crystal  space group  system  theory  remark  result  lab value
MgCo₄Al₈  I4/mmm, No. 139  -  DFT-r2SCAN  -  mean Bader charge (Mg) 1.63 e; mean Bader charge (Co) -2.84 e; mean Bader charge (Al) 1.22 e  -
ZrPdCuSi₂  I4̄m2, No. 119  P as a dilute alloying solute  DFT-r2SCAN  it replaces Si; with a chemical potential of -0.35 eV for the replaced atom  heat of solution from its element -0.34 eV  -
FeNi₂Pt₈  C2/m, No. 12  -  DFT-r2SCAN  -  energy of formation -0.15 eV/atom  -
Fe₂CoNi₃  Cmmm, No. 65  -  r2SCAN + spin-orbit coupling  -  orbital moments (spins along a, Co) 0.069 μB; orbital moments (spins along b, Co) 0.068 μB  -
ThH₂Cl₂  R3̄m, No. 166  -  r2SCAN+rVV10  -  nearest neighbours (Th–H) 2.25 Å; nearest neighbours (H–Cl) 2.53 Å  -
(3 0 1) Sr₄Ca₁₁CuO₁₆ surface  I4/mmm, No. 139  -  DFT-r2SCAN  -  surface energy 0.88 J/m2  -
Rb2CaCu2Cl6  C2/m  -  r2SCAN+rVV10  -  mean Bader charge (Rb) 0.88 e; mean Bader charge (Ca) 1.58 e; mean Bader charge (Cu) 0.59 e; mean Bader charge (Cl) -0.75 e  -
Ca2SiSe4  Ama2  -  r2SCAN+rVV10  -  mean on site force constant (Ca) 62 N/m; mean on site force constant (Si) 254 N/m; mean on site force constant (Se) 118 N/m  -
scheelite ScVO₄  -  T/K = 300  DFT-r2SCAN  -  lattice thermal conductivity (a) 6.1 W/(m K); lattice thermal conductivity (b) 6.1 W/(m K); lattice thermal conductivity (c) 4.2 W/(m K)  -
Ca₃Zn₃Ga  C2/m, No. 12  -  DFT-r2SCAN  -  mean Bader charge (Ca) 1.32 e; mean Bader charge (Zn) -1.03 e; mean Bader charge (Ga) -0.87 e  -
CuGa₃As₂Se₂  P4̄m2, No. 115  -  DFT-r2SCAN  -  mean on site force constant (Cu) 65 N/m; mean on site force constant (Ga) 149 N/m; mean on site force constant (As) 186 N/m; mean on site force constant (Se) 139 N/m  -
Ba3In2O6  I4/mmm  K on Ba's site, site 4e at 0 0 0.18, in the growth that favours it most  r2SCAN with HSE06 band edges  further charges may be stable  formation energy with Fermi level at valence band top (charge +1) 2.29 eV; formation energy with Fermi level at valence band top (charge 0) 1.51 eV; formation energy with Fermi level at valence band top (charge -1) 1.92 eV  -
α-Si₃N₄  -  [0001], [112̄0] shear strain component = +4.5%  GW (G0W0@r2SCAN)  -  calculated smallest direct gap 6.518 eV  unstrained Si3N4 (P31c): optical gap = 5.6 eV (powder, diffuse reflectance edge)
HfTiB₄  P6/mmm, No. 191  -  DFT-r2SCAN  -  states at the Fermi level per eV per atom of its element (Hf 5d) 0.17; states at the Fermi level per eV per atom of its element (Ti 3d) 0.36; states at the Fermi level per eV per atom of its element (B 2p) 0.033  -
Sr₄AlNbO₈  P2₁/c, No. 14  -  DFT-r2SCAN  -  electron density of states mass 6.4 m_e; effective density of conduction states at 300 K 4.1e+20 per cm³; distance to the next conduction band 0.00 eV; hole mass 17 m_e; hole density of states mass 9.0 m_e; effective density of valence states at 300 K 6.8e+20 per cm³  -
Si₇₂H₂₈ glass (2.260 g/cm3)  -  -  r2SCAN+rVV10  a learned potential made the glass; this method failed its lab check; its conductivities tend to be low  Allen-Feldman thermal conductivity at 300 K 0.610 W/(m K); thermal diffusivity at 300 K 0.330 mm²/s  -
PdP₂  C2/c, No. 15  -  DFT-r2SCAN  -  electron Frohlich coupling 0.043; electron polaron binding 1.3 meV; electron polaron mass 0.19 m_e; hole Frohlich coupling 0.075; hole polaron binding 2.4 meV; mean longitudinal polar phonon 31 meV  -
YZnSn  P6₃/mmc, No. 194  -  DFT-PBEsol  -  net moment 0.00 μB/atom  -
MgPb₂ZnTe₄  R3m, No. 160  fixed MgHg₂ZnTe₄ cell  DFT-r2SCAN  -  mean distance to the nearest neighbour 2.755 Å; mean distance from the Pb site to its 4 nearest neighbours 2.982 Å  -
Pd₈Zn  I4/mmm, No. 139  -  DFT-r2SCAN  -  width of hyperbolic range 0.00 eV; mean interband ε2 from 800 to 2500 nm 45  -
Zr₂AuC  Cmcm, No. 63  -  DFT-r2SCAN  -  colour CIELAB (L*) 73; colour CIELAB (a*) 1; colour CIELAB (b*) 2; colour CIELAB (C*) 3  -
C₂₀H₁₈N₄O₁₅P₂V₄  P1̄, No. 2  -  DFT-HSE06  -  calculated least direct gap 2.77 eV  -
FrLiZnTe₂  I4̄m2, No. 119  -  r2SCAN+rVV10 shifted to the HSE06 gap  -  calculated onset above band gap 0.09 eV; onset of direct absorption at 10 per μm 3.12 eV; direct absorption at 589 nm 0.00 per μm; efficiency of an ideal solar cell 0.5 μm thick by direct absorption 14.4 %  -
Sr₂Au₄Ga₃Al  P4̄m2, No. 115  -  DFT-r2SCAN  -  field gradient Vzz (Sr) 1.28 ×10²¹ V/m²; field gradient's asymmetry (Sr) 0.40; quadrupole coupling size (Sr) 9.47 MHz; highest NQR line (Sr) 1.56 MHz; field gradient Vzz (Al) -1.05 ×10²¹ V/m²; field gradient's asymmetry (Al) 0.00  -